DFT results

According to DFT-r2SCAN, Sc4CoNi in C2/c has a heat of formation of -0.20 eV per atom.

According to r2SCAN+U, BeMoF5 in C2/c has a cell volume per atom of 13.2 Å3/atom.

According to DFT-r2SCAN, the (10-14) surface of GaRhO3 in R-3 (ending in O over 2 O) has an outward displacement of the outermost O atoms relative to the slab centre of -0.10 Å.

According to PBEsol+DMFT at 600 K with no U on the anions and a fixed double counting, paramagnetic, at long wavelengths, CaFe3Ti4O12 in Im-3 (double counting: fixed, bands: pbesol, kelvin: 600, wavelength: 633) has a long-wavelength index of refraction from dynamical mean-field theory of 2.694.

At the r2SCAN with spin–orbit coupling level, NaSc2PaO6 in R3 shows a spin-orbit-induced spin splitting in the valence band of 170 meV and a spin splitting Δ_CB of 46 meV.

According to DFT-r2SCAN, HfTiCu3 in P4/nmm has a bulk modulus B_0 of 147 GPa.

According to DFT-r2SCAN, Mg3Se2S in Cc has a NLO coefficient d_powder of 2.14 pm/V, a maximum SHG coefficient d for parallel pump and harmonic polarizations of 2.97 pm/V and a Miller's delta of 0.072 pm/V.

At the DFT-r2SCAN level, calcium metagermanate wollastonite in P-1 shows a slope of E_g versus pressure of 35.7 meV/GPa, a theoretical ∂E_g/∂(ln V) of -3.08 eV, a theoretical V(∂E_g^dir/∂V) of -3.63 eV and an inverse volume compressibility of 86.3 GPa. Experiment gives it a bulk modulus of 82 GPa (wollastonite).

According to DFT-HSE06, Ga2(NH2)F5 in C2 has a theoretical energy band gap of 5.86 eV.

At the DFT-r2SCAN level, VCrMn2 in P4/mmm shows a DOS at E_F of 0.31 per eV per atom.

At the PET-OMAD-S (machine-learned potential) level, La2PdZn in Amm2 (remark: doubtful: it relaxed to a cell whose proportions differ from the given one's by over 8%) shows a Hill shear modulus of 19.94 GPa, an E_Hill of 53.91 GPa, a ν_H of 0.352, a longitudinal sound velocity v_l (polycrystalline) of 3.423 km s⁻¹, a polycrystalline shear wave velocity of 1.637 km s⁻¹ and a Debye temperature from elastic wave velocities of 187.2 K.

At the r2SCAN+rVV10 level, RbGaCl4 in Pnma shows a mean atoms-in-molecules (AIM) charge on Rb of 0.90 e, a mean atoms-in-molecules (AIM) charge on Ga of 1.66 e and a mean atoms-in-molecules (AIM) charge on Cl of -0.64 e.

At the DFT-r2SCAN level, PtSnSe in P213 (at T = 600 K) shows a force from third-order IFCs as % of that from second-order IFCs at classical thermal displacements of 21, a Γ_4ph as a percentage of Γ_total for heat-carrying phonons of 5 and an off-diagonal contribution to lattice thermal conductivity in percent of 2.

According to DFT-HSE06, Ta2Rh2InSb in I-42d has a theoretical direct gap E_g^dir of 1.33 eV, a theoretical E_g^SOC of 1.21 eV and a theoretical SOC-corrected minimum direct gap of 1.21 eV.

At the HISS level, ordered InAs0.6Sb0.4 in R3m shows a theoretical energy band gap of 0.15 eV. When InAs0.6Sb0.4 (random alloy without CuPt ordering, F-43m) is measured, the band gap is 0.12 eV (film, 13 K, photoluminescence).

According to PET-OMat-S (machine-learned potential), CoRhAs2 in P21/m has a minimum optical phonon frequency ω_min at the Γ point (imaginary modes negative) of 99.50 cm⁻¹.

According to r2SCAN+rVV10, Rb4CdBr6 in R-3c has a 1D u_rms(Rb) at 0 K of 0.057 Å, a 1D u_rms(Cd) at 0 K of 0.046 Å and a 1D u_rms(Br) at 0 K of 0.054 Å.

According to DFT-r2SCAN, the (100) surface of La3Ni2Ge4 in C2/m (ending in half a plane of La over Ge and Ni) has a scalar surface stress ½ Tr f (positive if tensile) of 0.7 N/m.

According to DFT-r2SCAN, Pt6Zn2B in Fm-3m has a cell volume per atom of 14.3 Å3/atom.

At the DFT-HSE06 level, ZrCo2P2 in P-3m1 (remark: without LO-TO splitting) shows a top zone-centre optical mode of 421 cm⁻¹.

According to DFT-r2SCAN, La3GeSi in Pmmn has a shear modulus of elasticity of 29.7 GPa, a tensile modulus of 74.2 GPa, a Poisson ratio of 0.25, a D_calc of 6.03 g/cc, an inverse volume compressibility of 43.3 GPa and an A_U of 1.7.

At the r2SCAN+rVV10 level, TlHgBr3 in P21/m shows an exfoliation energy of 19.8 meV Å⁻², an exfoliation energy of 77 meV/atom and a monolayer IP of 6.94 eV.

At the DFT-r2SCAN level, the (20-1) surface plane of Ti6CO3N2 in C2/m (top layer half a plane of O, then 3 Ti) shows a workfunction of 4.77 eV.

At the r2SCAN with HSE06 band edges level, the point defect Te_{Sb} in CuPdSbS3 in P212121 shows a full width at half maximum of the emission band at 300 K for hole capture at charge 0 of 0.28 eV.

At the DFT (LDA) level, Ba3ZnAs2O in P4/mmm shows an effective mass of electrons of 0.20 mₑ.

According to DFT-r2SCAN, Sc3Mg2Zr2 in Cmmm has a 3d-projected local density of states at the Fermi level per eV per scandium atom of 0.92 and a 4d-projected local density of states at the Fermi level per eV per zirconium atom of 0.65.

According to r2SCAN with spin–orbit coupling, p-type carriers in BiTe2 in C2/m (remark: The undoped crystal's own electrons and holes change the coefficient by 10 μV/K or more up to 10¹⁹ per cm³ at 300 K, up to 10¹⁹ at 600 K and up to 10²⁰ at 900 K, and the second set's often at heavier doping and lower temperature too. Those values hang on the gap, and on giving electrons and holes the same relaxation time. r2SCAN usually makes a gap too narrow. HSE06 gives these bands a gap of 0.15 eV) has an absolute Seebeck coefficient S(T = 600 K) at doping level N = 1e+18 cm⁻³ of 4 uV/K, an absolute Seebeck coefficient S(T = 600 K) at doping level N = 1e+19 cm⁻³ of 101 uV/K, an absolute Seebeck coefficient S(T = 600 K) at doping level N = 1e+20 cm⁻³ of 172 uV/K and an absolute Seebeck coefficient S(T = 600 K) at doping level N = 1e+21 cm⁻³ of 71 uV/K.

According to r2SCAN and r2SCAN+rVV10, BaAg2GeSe2S2 in C2 (remark: signs depend on the cell's orientation) has a bare electronic contribution to r32 of 1.33 pm/V, a bare electronic contribution to r12 of -1.51 pm/V, a bare electronic contribution to r43 of 1.23 pm/V, a bare electronic contribution to r61 of -1.30 pm/V, a bare electronic contribution to r41 of -0.20 pm/V and a bare electronic contribution to r63 of -0.07 pm/V.

According to DFT-r2SCAN, ScAlF6 in R-3 has an energy separation to the next conduction band of 0.00 eV, a m_h* of 6.5 mₑ, a DOS effective mass m*_DOS (holes) of 15 mₑ, a valence band effective density of states N_v at 300 K of 1.4e+21 per cm³ and an energy separation between the two highest valence bands of 0.00 eV.

According to DFT-r2SCAN, a film of HfSi2 on GaSb (110) has an areal energy density of the interface of 0.78 J m-2.

At the DFT-HSE06 level, SrLaInSn in F-43m shows a theoretical energy band gap of 0.00 eV.

At the DFT-r2SCAN level, Rh2PdCu9 in P4/mmm shows a volume-normalised absorption cross-section of a small spherical particle in water over 400–700 nm of 17 μm²/μm³ and a volume-normalised absorption cross-section of a small spherical particle in water over 700–1350 nm of 4.7 μm²/μm³.